Simulation summary

| Compound | Space group | Theory | Bulk elastic modulus [GPa] | measured |
|---|---|---|---|---|
| Cd6SeTe5 | R3 | GGA-PBEsol | 42 | - |
| Nb$_{6}$YKCl$_{18}$ | R3 | r2SCAN+rVV10 | 27 | - |
| HfZr4C4 | I4/m | r2SCAN meta-GGA | 191 | - |
| Cd$_{3}$Ti$_{4}$ | I4/mmm | r2SCAN meta-GGA | 95 | - |
| Ga$_{2}$MgSiN$_{4}$ | I-42m | r2SCAN+rVV10 | 197 | - |
| Sr2PdGaN | P21/m | r2SCAN meta-GGA | 48 | - |
| Be$_{32}$Co$_{5}$Fe$_{10}$Sc | F-43m | r2SCAN meta-GGA | 142 | - |
| niobium disulfide (NbS$_{2}$) | R3m | r2SCAN+rVV10 | 49 | NbS2 (3-layer polytype, R3m): bulk modulus = 57 GPa (powder X-ray diffraction in a diamond anvil cell to 14 GPa) |
| Au$_{2}$PtIn$_{3}$ | P4/mmm | DFT-LDA | 132 | - |
| TiScN$_{2}$ | R-3m | r2SCAN meta-GGA | 254 | - |
| aluminum antimonide (AlSb) | - | rVV10 | 49 | bulk modulus = 58.2 GPa (zincblende) |
| IrPdGe$_{2}$ | Pmc2$_{1}$ | SevenNet-l3i5 (machine-learned potential) | 127 | - |
| Ir$_{2}$NiYB | P4/mmm | r2SCAN meta-GGA | 208 | - |
| B$_{4}$P$_{3}$Sb | Amm2 | SevenNet-l3i5 (machine-learned potential) | 187 | - |
| GaZnMn$_{2}$ | P4/mmm | PET-OMat-S (machine-learned potential) | 95 | - |
| AlAg$_{2}$La$_{2}$ | Immm | r2SCAN meta-GGA | 63 | - |